DFT results

HSE06+D3 run on C4H4Cl2HgN2O in P21/c, at 4.5 GPa finished: unit-cell edge length a = 9.786 angstrom, cell parameter along the b axis = 4.017 angstrom, cell length c = 16.10 angstrom, crystal density = 3.858 g/cm³, avg. NN distance rNN = 1.383 angstrom, minimum first-shell coordination distance d_min of C = 1.074 angstrom
r2SCAN+D3(BJ) run on orthorhombic zirconium pentatelluride in Cmcm, orthorhombic, +0.75% uniaxial strain parallel to [001] finished: unit-cell edge length a = 4.009 angstrom, cell parameter along the b axis = 14.73 angstrom, cell length c = 13.78 angstrom, crystal density = 5.952 g/cm³, avg. NN distance rNN = 2.884 angstrom, minimum first-shell coordination distance d_min of Zr = 2.962 angstrom [expt.: ZrTe5 (orthorhombic Cmcm): a = 3.98, b = 14.5, c = 13.72 Å (earlier experimental structure determination, on the paper's own axes); unstrained ZrTe5 (Cmcm): density 6.079 g/cm³ (298 K, pycnometry)]
GGA-PBEsol run on RuCo2NiAl4 in P4/mmm finished: unit-cell edge length a = 5.727 angstrom, cell length c = 2.912 angstrom, crystal density = 6.704 g/cm³, avg. NN distance rNN = 2.490 angstrom, average distance between Ni and its 8 nearest neighbours = 2.487 angstrom
r²SCAN run on trigonal AlW2NbN4 in P3m1, trigonal finished: unit-cell edge length a = 3.017 angstrom, cell length c = 11.90 angstrom, crystal density = 9.618 g/cm³, avg. NN distance rNN = 1.926 angstrom, separation of the closest pair of atoms = 1.834 angstrom
r2SCAN+D3(BJ) run on orthorhombic C6H13ClN2 in Cmc2_1, orthorhombic, at 3 GPa finished: unit-cell edge length a = 6.661 angstrom, cell parameter along the b axis = 9.917 angstrom, cell length c = 9.284 angstrom, crystal density = 1.610 g/cm³, avg. NN distance rNN = 1.140 angstrom, minimum first-shell coordination distance d_min of H = 1.052 angstrom [expt.: C6H13ClN2 (Cmc21): a = 7.263, b = 10.065, c = 10.079 Å (120 K, diffraction, on the paper's own axes)]
HSE run on monoclinic CdPb3SeTe3 in Cm, monoclinic, at 2 GPa finished: unit-cell edge length a = 14.57 angstrom, cell parameter along the b axis = 4.398 angstrom, cell length c = 7.677 angstrom, crystal density = 8.183 g/cm³, avg. NN distance rNN = 3.018 angstrom, minimum first-shell coordination distance d_min of Cd = 2.885 angstrom
AM05 run on monoclinic potassium ytterbium tungstate finished: unit-cell edge length a = 10.715 angstrom, cell parameter along the b axis = 10.344 angstrom, cell length c = 7.486 angstrom, ∠(a, c) = 130.97 °
PBE0 run on cubic BiPdEr in F-43m, cubic finished: unit-cell edge length a = 6.627 angstrom [expt.: a = 6.595 Å (300 K, powder X-ray diffraction)]
r²SCAN run on TiPtAl in P63/mmc finished: unit-cell edge length a = 4.408 angstrom, cell length c = 5.436 angstrom [expt.: a = 4.393, c = 5.484 Å (single crystal, single-crystal X-ray diffraction)]
GGA-PBEsol run on tetragonal Ni3Mn in I4/mmm, tetragonal (remark: not the ground state) finished: unit-cell edge length a = 3.496 angstrom, cell length c = 7.015 angstrom, crystal density = 8.950 g/cm³, avg. NN distance rNN = 2.472 angstrom, separation of the closest pair of atoms = 2.472 angstrom
HSE06+D3 run on orthorhombic strontium tetraborate in Pmn2_1, orthorhombic finished: unit-cell edge length a = 10.646 angstrom, cell parameter along the b axis = 4.396 angstrom, cell length c = 4.205 angstrom [expt.: a = 10.711, b = 4.427, c = 4.235 Å (diffraction, on the paper's own axes)]
r²SCAN run on monoclinic Sn3Ge3Se4Te2 in Cm, monoclinic, As-on-Te substitution (next to 4 Ge and 2 Sn), on 1 of 6 sublattice sites finished: unit-cell edge length a = 18.29 angstrom, cell parameter along the b axis = 4.093 angstrom, cell length c = 8.795 angstrom, average distance from the impurity site to the 6 nearest atoms = 2.877 angstrom, relative change in mean atomic volume = -2.127 %
r²SCAN run on monoclinic HgCd5Se5Te in Cm, monoclinic, Sb-on-Cd substitution (site 5 of 5), on 1 of 15 sublattice sites finished: unit-cell edge length a = 16.48 angstrom, cell parameter along the b axis = 4.403 angstrom, cell length c = 10.47 angstrom, average distance from the impurity site to the 4 nearest atoms = 2.837 angstrom, relative change in mean atomic volume = 1.811 %
OFR2 run on Cr3Ir in Pm-3n finished: unit-cell edge length a = 4.646 angstrom [expt.: a = 4.678 Å (A15)]
revPBE+D3 run on tetragonal Sc2Cu2Sr3O5S2 in I4/mmm, tetragonal finished: unit-cell edge length a = 4.061 angstrom, cell length c = 25.441 angstrom [expt.: a = 4.07, c = 26.02 Å (powder X-ray diffraction)]
r2SCANh run on CsTi3Bi5 in P6/mmm finished: unit-cell edge length a = 5.782 angstrom, cell length c = 9.758 angstrom
HSE run on monoclinic HfCd2O4 in C2/m, monoclinic, +0.75% (001) biaxial strain finished: unit-cell edge length a = 11.48 angstrom, cell parameter along the b axis = 3.334 angstrom, cell length c = 5.673 angstrom, crystal density = 7.748 g/cm³, avg. NN distance rNN = 2.093 angstrom, minimum first-shell coordination distance d_min of O = 2.065 angstrom
r²SCAN run on trigonal PtRbO6I in P312, trigonal, +0.8% (11-20) biaxial strain finished: unit-cell edge length a = 5.213 angstrom, cell length c = 6.460 angstrom, crystal density = 5.535 g/cm³, avg. NN distance rNN = 2.033 angstrom, minimum first-shell coordination distance d_min of Rb = 2.887 angstrom, first-shell Rb bond distance (max.) = 2.891 angstrom
rVV10 run on LiSeS7 in Cm finished: unit-cell edge length a = 10.47 angstrom, cell parameter along the b axis = 7.782 angstrom, cell length c = 5.291 angstrom, crystal density = 2.614 g/cm³, avg. NN distance rNN = 2.026 angstrom, conventional-cell β = 113.8 °
GGA-PBEsol run on orthorhombic GaY in Cmcm, orthorhombic finished: unit-cell edge length a = 4.279 angstrom, cell parameter along the b axis = 10.79 angstrom, cell length c = 4.013 angstrom, crystal density = 5.689 g/cm³, avg. NN distance rNN = 2.800 angstrom [expt.: a = 4.302, b = 10.86, c = 4.073 Å (diffraction, on the paper's own axes)]
GGA-PBEsol run on tetragonal Zn3P2S8 in P-4n2, tetragonal finished: unit-cell edge length a = 7.727 angstrom, cell length c = 9.040 angstrom [expt.: a = 7.823, c = 9.053 Å (diffraction)]
SCAN run on cubic Sn7Ru3 in Im-3m, cubic finished: unit-cell edge length a = 9.352 angstrom [expt.: a = 9.35 Å (D8f)]
r²SCAN run on triclinic W10NbTa in P-1, triclinic finished: unit-cell edge length a = 5.289 angstrom, cell parameter along the b axis = 6.364 angstrom, cell length c = 6.949 angstrom, crystal density = 18.05 g/cm³, avg. NN distance rNN = 2.742 angstrom
r²SCAN run on hexagonal PtRu9 in P-6m2, hexagonal, at 2.5 GPa finished: unit-cell edge length a = 2.708 angstrom, cell length c = 21.47 angstrom, crystal density = 13.45 g/cm³, avg. NN distance rNN = 2.625 angstrom, minimum first-shell coordination distance d_min of Pt = 2.708 angstrom, first-shell Pt bond distance (max.) = 2.769 angstrom
BEEF-vdW run on monoclinic potassium disilicate in Cc, monoclinic finished: unit-cell edge length a = 16.629 angstrom, cell parameter along the b axis = 11.459 angstrom, cell length c = 10.102 angstrom, ∠(a, c) = 115.90 °
r²SCAN run on FeB-type manganese monoboride, -0.75% (010) biaxial strain finished: unit-cell edge length a = 5.446 angstrom, cell parameter along the b axis = 2.969 angstrom, cell length c = 4.078 angstrom, crystal density = 6.622 g/cm³, avg. NN distance rNN = 1.977 angstrom, minimum first-shell coordination distance d_min of B = 1.801 angstrom [expt.: MnB (Pnma): a = 5.539, b = 2.962, c = 4.127 Å (single crystal, 295 K, single-crystal X-ray diffraction, on the paper's own axes); unstrained MnB (Pnma): density 6.2 g/cm³ (288 K)]
r²SCAN run on monoclinic Ni3RuTi4Si4 in Pm, monoclinic, Bi-on-Si substitution (site 4 of 4), on 1 of 8 sublattice sites finished: unit-cell edge length a = 6.263 angstrom, cell parameter along the b axis = 3.758 angstrom, cell length c = 7.103 angstrom, average distance from the impurity site to the 9 nearest atoms = 2.694 angstrom, relative change in mean atomic volume = 4.401 %
r²SCAN run on monoclinic Ta2VScO8 in P2, monoclinic, +1.5% (001) biaxial strain finished: unit-cell edge length a = 4.794 angstrom, cell parameter along the b axis = 5.747 angstrom, cell length c = 5.026 angstrom, crystal density = 7.025 g/cm³, avg. NN distance rNN = 1.959 angstrom, minimum first-shell coordination distance d_min of O = 1.898 angstrom
revPBE run on scandium aluminate perovskite in Pnma, orthorhombic finished: unit-cell edge length a = 5.281 angstrom, cell parameter along the b axis = 7.364 angstrom, cell length c = 4.997 angstrom [expt.: a = 5.232, b = 7.205, c = 4.937 Å (283 K, diffraction, on the paper's own axes)]
BEEF-vdW run on tetragonal FeBaSi4O10 in P4/ncc, tetragonal finished: unit-cell edge length a = 7.603 angstrom, cell length c = 16.488 angstrom [expt.: a = 7.495, c = 16.05 Å (gillespite, X-ray diffraction)]
GGA-PBEsol run on rhombohedral TlErS2 in R-3m, rhombohedral finished: unit-cell edge length a = 3.955 angstrom, cell length c = 21.72 angstrom, crystal density = 7.379 g/cm³, avg. NN distance rNN = 2.817 angstrom [expt.: a = 3.961, c = 22.44 Å (diffraction), density 6.9 g/cm³ (alpha-NaFeO2 type)]
r²SCAN run on scheelite-type barium tungstate, +1% (001) biaxial strain finished: unit-cell edge length a = 5.701 angstrom, cell length c = 12.55 angstrom, crystal density = 6.271 g/cm³, avg. NN distance rNN = 1.944 angstrom, minimum first-shell coordination distance d_min of Ba = 2.741 angstrom, first-shell Ba bond distance (max.) = 2.821 angstrom [expt.: unstrained BaWO4 (I41/a): a = 5.629, c = 12.728 Å (polycrystal, 97% dense, X-ray diffraction at room temperature); unstrained BaWO4 (tetragonal, I41/a): density 6.35 g/cm³]